## Ti3Mn (Immm, #71)
r2SCAN+DMFT at 600 K with a fixed double counting results
magnetic-ion contribution to the states at the poorer edge of the DMFT gap (0 if there is no gap or a wide band sets it): 0.00 %
electronic heat capacity coefficient by DMFT: 6.52 mJ/(mol K²)

## Gd12Co6Pb (Im-3, #204)
PBEsol+DMFT at 600 K with a fixed double counting results
magnetic-ion contribution to the states at the poorer edge of the DMFT gap (0 if there is no gap or a wide band sets it): 0.00 %
electronic heat capacity coefficient by DMFT: 19.9 mJ/(mol K²)

## TiV5Ga2 (P-4m2), double counting: fixed, bands: pbesol, kelvin: 600
PBEsol+DMFT at 600 K with a fixed double counting results
magnetic-ion contribution to the states at the poorer edge of the DMFT gap (0 if there is no gap or a wide band sets it): 0.00 %
electronic heat capacity coefficient by DMFT: 58.4 mJ/(mol K²)

## CoSn2 (I4/mcm, #140)
PBEsol+DMFT at 600 K with a fixed double counting results
magnetic-ion contribution to the states at the poorer edge of the DMFT gap (0 if there is no gap or a wide band sets it): 0.00 %
electronic heat capacity coefficient by DMFT: 5.16 mJ/(mol K²)

## V9InSn2 (P-3c1), double counting: fixed, bands: pbesol, kelvin: 600
PBEsol+DMFT at 600 K with a fixed double counting results
magnetic-ion contribution to the states at the poorer edge of the DMFT gap (0 if there is no gap or a wide band sets it): 0.00 %
electronic heat capacity coefficient by DMFT: 84 mJ/(mol K²)

## YMnC2 (Pnma, #62), double counting: fixed, bands: pbesol, kelvin: 600
PBEsol+DMFT at 600 K with a fixed double counting results
magnetic-ion contribution to the states at the poorer edge of the DMFT gap (0 if there is no gap or a wide band sets it): 0.00 %
electronic heat capacity coefficient by DMFT: 9.6 mJ/(mol K²)

## Hf3Fe3Ga2Ge (P-62m), double counting: fixed, bands: pbesol, kelvin: 600
PBEsol+DMFT at 600 K with a fixed double counting results
magnetic-ion contribution to the states at the poorer edge of the DMFT gap (0 if there is no gap or a wide band sets it): 0.00 %
electronic heat capacity coefficient by DMFT: 39.6 mJ/(mol K²)

## ZrTi3CrMn3Fe4 (R3m, #160), double counting: fixed, bands: pbesol, kelvin: 600
PBEsol+DMFT at 600 K with a fixed double counting results
magnetic-ion contribution to the states at the poorer edge of the DMFT gap (0 if there is no gap or a wide band sets it): 0.00 %
electronic heat capacity coefficient by DMFT: 101 mJ/(mol K²)

## Sc3MnC4 (Immm), double counting: fixed, bands: pbesol, kelvin: 600
PBEsol+DMFT at 600 K with a fixed double counting results
magnetic-ion contribution to the states at the poorer edge of the DMFT gap (0 if there is no gap or a wide band sets it): 0.00 %
electronic heat capacity coefficient by DMFT: 29.6 mJ/(mol K²)

## Y2V2Ge2C (I4/mmm, #139), double counting: fixed, bands: pbesol, kelvin: 600
PBEsol+DMFT at 600 K with a fixed double counting results
magnetic-ion contribution to the states at the poorer edge of the DMFT gap (0 if there is no gap or a wide band sets it): 0.00 %
electronic heat capacity coefficient by DMFT: 15.4 mJ/(mol K²)

## Ti10Cr2Mn5C2 (I4/mmm, #139), double counting: fixed, bands: pbesol, kelvin: 600
PBEsol+DMFT at 600 K with a fixed double counting results
magnetic-ion contribution to the states at the poorer edge of the DMFT gap (0 if there is no gap or a wide band sets it): 0.00 %
electronic heat capacity coefficient by DMFT: 103 mJ/(mol K²)

## Hf3Fe2Si3 (Cmcm, #63), double counting: fixed, bands: pbesol, kelvin: 600
PBEsol+DMFT at 600 K with a fixed double counting results
magnetic-ion contribution to the states at the poorer edge of the DMFT gap (0 if there is no gap or a wide band sets it): 0.00 %
electronic heat capacity coefficient by DMFT: 18.56 mJ/(mol K²)

## Y5Fe4CoB5 (P4/n, #85), double counting: fixed, bands: pbesol, kelvin: 600
PBEsol+DMFT at 600 K with a fixed double counting results
magnetic-ion contribution to the states at the poorer edge of the DMFT gap (0 if there is no gap or a wide band sets it): 0.00 %
electronic heat capacity coefficient by DMFT: 63 mJ/(mol K²)

## V2CAs (P63/mmc)
r2SCAN+DMFT at 600 K with a fixed double counting results
magnetic-ion contribution to the states at the poorer edge of the DMFT gap (0 if there is no gap or a wide band sets it): 0.00 %
electronic heat capacity coefficient by DMFT: 7.68 mJ/(mol K²)
experimental value: Sommerfeld coefficient 11.68 mJ/(mol K²) (MAX phase, low-temperature heat capacity)

## TiAl3C3 (P6_3/mmc, #194)
r2SCAN+DMFT at 600 K with a fixed double counting results
magnetic-ion contribution to the states at the poorer edge of the DMFT gap (0 if there is no gap or a wide band sets it): 0.00 %
electronic heat capacity coefficient by DMFT: 3.78 mJ/(mol K²)

## Zr2Ti2C3 (C2/m, #12)
r2SCAN+DMFT at 600 K with a fixed double counting results
magnetic-ion contribution to the states at the poorer edge of the DMFT gap (0 if there is no gap or a wide band sets it): 0.00 %
electronic heat capacity coefficient by DMFT: 6.622 mJ/(mol K²)

## Nb10V14GaSn7H2 (Cmmm, #65), double counting: fixed, bands: pbesol, kelvin: 600
PBEsol+DMFT at 600 K with a fixed double counting results
magnetic-ion contribution to the states at the poorer edge of the DMFT gap (0 if there is no gap or a wide band sets it): 0.00 %
electronic heat capacity coefficient by DMFT: 133 mJ/(mol K²)

## Ta6Co16Ge7 (Fm-3m)
r2SCAN+DMFT at 600 K with a fixed double counting results
magnetic-ion contribution to the states at the poorer edge of the DMFT gap (0 if there is no gap or a wide band sets it): 0.00 %
electronic heat capacity coefficient by DMFT: 93.4 mJ/(mol K²)

## NiPt2 (Immm, #71), double counting: fixed, bands: pbesol, kelvin: 600
PBEsol+DMFT at 600 K with a fixed double counting results
magnetic-ion contribution to the states at the poorer edge of the DMFT gap (0 if there is no gap or a wide band sets it): 0.00 %
electronic heat capacity coefficient by DMFT: 20.7 mJ/(mol K²)

## Ti2GeN (P6_3/mmc, #194)
PBEsol+DMFT at 600 K with a fixed double counting results
magnetic-ion contribution to the states at the poorer edge of the DMFT gap (0 if there is no gap or a wide band sets it): 0.00 %
electronic heat capacity coefficient by DMFT: 5.76 mJ/(mol K²)

## TiPtSi (Pnma)
r2SCAN+DMFT at 600 K with a fixed double counting results
magnetic-ion contribution to the states at the poorer edge of the DMFT gap (0 if there is no gap or a wide band sets it): 0.00 %
electronic heat capacity coefficient by DMFT: 1.11 mJ/(mol K²)

## C54-TiSi2
r2SCAN+DMFT at 600 K with a fixed double counting results
magnetic-ion contribution to the states at the poorer edge of the DMFT gap (0 if there is no gap or a wide band sets it): 0.00 %
electronic heat capacity coefficient by DMFT: 2.64 mJ/(mol K²)
experimental value: Sommerfeld coefficient 3.36 mJ/(mol K²) (from 1.6 to 22 K, from the heat capacity, on a single crystal)

## Ti3W (P2_1/m, #11)
PBEsol+DMFT at 600 K with a fixed double counting results
magnetic-ion contribution to the states at the poorer edge of the DMFT gap (0 if there is no gap or a wide band sets it): 0.00 %
electronic heat capacity coefficient by DMFT: 17.52 mJ/(mol K²)

## Co3NiCu6 (R3m), double counting: fixed, bands: pbesol, kelvin: 600
PBEsol+DMFT at 600 K with a fixed double counting results
magnetic-ion contribution to the states at the poorer edge of the DMFT gap (0 if there is no gap or a wide band sets it): 0.00 %
electronic heat capacity coefficient by DMFT: 97 mJ/(mol K²)